r2SCAN with spin–orbit coupling run on LiCa₂TcN₄ in Pmn2₁ finished: r²SCAN bandgap including SOC = 2.50 eV
r2SCAN with spin–orbit coupling run on Y(OH)₂Cl in P2₁/m finished: r²SCAN bandgap including SOC = 5.21 eV
r2SCAN with spin–orbit coupling run on C₁₀H₁₆N₄O₈P₂ in P1̄ finished: r²SCAN bandgap including SOC = 2.23 eV
r2SCAN with spin–orbit coupling run on Cs3Sr2Br4Cl3 in Imm2 finished: r²SCAN bandgap including SOC = 5.09 eV
r2SCAN with spin–orbit coupling run on C₈H₁₅Cl₃HgN₂ in Cc finished: r²SCAN bandgap including SOC = 3.63 eV
r2SCAN with spin–orbit coupling run on SrAgBiSe₃ in P2₁/m finished: r²SCAN bandgap including SOC = 0.61 eV
r2SCAN with spin–orbit coupling run on CuMgInTe₃ in Cm finished: r²SCAN bandgap including SOC = 0.76 eV
r2SCAN with spin–orbit coupling run on Cs₂RbNp₃O₁₂ in R3̄m finished: r²SCAN bandgap including SOC = 0.79 eV
r2SCAN with spin–orbit coupling run on zinc thioaluminate in Pm finished: r²SCAN bandgap including SOC = 2.46 eV [experiment: ZnAl2S4 (spinel, Fd-3m): band gap = 3.42 eV]
r2SCAN with spin–orbit coupling run on RhPS₄ in P1̄ finished: r²SCAN bandgap including SOC = 1.36 eV
r2SCAN with spin–orbit coupling run on TeSe₂ in P2 finished: r²SCAN bandgap including SOC = 0.38 eV
r2SCAN with spin–orbit coupling run on BaInSiH in P3m1 finished: r²SCAN bandgap including SOC = 0.74 eV
r2SCAN with spin–orbit coupling run on RaAg₂SnSe₄ in I222 finished: r²SCAN bandgap including SOC = 0.55 eV
r2SCAN with spin–orbit coupling run on C₁₃H₁₃NO₂S in P2₁ finished: r²SCAN bandgap including SOC = 2.53 eV
r2SCAN with spin–orbit coupling run on C14H18Cl4 in P21/c finished: r²SCAN bandgap including SOC = 4.59 eV
r2SCAN with spin–orbit coupling run on Ba₂SrPoO₆ in R3̄ finished: r²SCAN bandgap including SOC = 2.49 eV
r2SCAN with spin–orbit coupling run on CsAlBr4 in Pnma finished: r²SCAN bandgap including SOC = 5.04 eV
r2SCAN with spin–orbit coupling run on Na8ZrP4 in Fd-3m finished: r²SCAN bandgap including SOC = 1.96 eV
r2SCAN with spin–orbit coupling run on Be3N2 in Ia-3 finished: r²SCAN bandgap including SOC = 3.98 eV [experiment: Be3N2 (Ia-3): band gap = 3.8 eV (film, ellipsometry)]
r2SCAN with spin–orbit coupling run on NaSrNb₂O₆F in I4̄m2 finished: r²SCAN bandgap including SOC = 2.38 eV
r2SCAN with spin–orbit coupling run on Rb₂Te₅ in C2/m finished: r²SCAN bandgap including SOC = 0.44 eV
r2SCAN with spin–orbit coupling run on Sr₃Sn₂O₇ in Cmcm finished: r²SCAN bandgap including SOC = 3.15 eV
r2SCAN with spin–orbit coupling run on PtP₂S₆ in C2 finished: r²SCAN bandgap including SOC = 1.21 eV
r2SCAN with spin–orbit coupling run on lanthanum magnesium titanate in C2/m finished: r²SCAN bandgap including SOC = 3.69 eV
r2SCAN with spin–orbit coupling run on Cs₂Sr₂BiSb in P4mm finished: r²SCAN bandgap including SOC = 1.24 eV
r2SCAN with spin–orbit coupling run on C₁₀H₁₀F₆O in P1̄ finished: r²SCAN bandgap including SOC = 4.17 eV
r2SCAN with spin–orbit coupling run on Tl₂CdSiS₄ in I4̄2m finished: r²SCAN bandgap including SOC = 1.13 eV
r2SCAN with spin–orbit coupling run on C14H10FNO2 in P21 finished: r²SCAN bandgap including SOC = 2.84 eV
r2SCAN with spin–orbit coupling run on Th2N2Se in P-3m1 finished: r²SCAN bandgap including SOC = 1.62 eV
r2SCAN with spin–orbit coupling run on cubic sodium chlorate finished: r²SCAN bandgap including SOC = 6.22 eV
r2SCAN with spin–orbit coupling run on In₂Se₂S in C2/m finished: r²SCAN bandgap including SOC = 1.58 eV
r2SCAN with spin–orbit coupling run on BaCa3S4 in P4/mmm finished: r²SCAN bandgap including SOC = 2.42 eV